DFT results

Formula; Space group; System; experimental value; Functional; Remark; ΔH_f [eV atom⁻¹]
CsBSe3; P21/c, No. 14; -; -; AM05; -; -0.6
Pa2NiSi3; P-6m2, No. 187; -; -; DFT-r2SCAN; -; -0.7
Cs3YAs2; Ibam; -; -; r²SCAN+rVV10; -; -0.9
Ba2YAlSe5; P21/m, No. 11; -; -; r²SCAN+rVV10; -; -2.0
Cr5F13; C2/m, No. 12; -; -; r²SCAN+U; -; -2.9
TaS2; -; two-dimensional crystal; -; rSCAN; doubtful: it includes the strain energy of another functional's geometry; -1.2
NaAgC2; P4/mmm, No. 123; -; -; DFT-r2SCAN; -; 0.4
SnGeSi6O16; C2, No. 5; -; -; PBE+D3(BJ); doubtful: it includes the strain energy of another functional's geometry; -2.4
In2Sn3Te4; P-3m1, No. 164; -; -; DFT-r2SCAN; -; -0.3
Pt5Al3; Pbam; -; formation enthalpy = -704 kJ/mol (quoted from the de Boer and Pretorius compilations); DFT-r2SCAN; -; -1.0
Rb2LiInF6; C2/c, No. 15; no spin; -; DFT-r2SCAN; -; -3.0
KAg3Se2; P-3m1, No. 164; -; -; DFT-r2SCAN; -; -0.5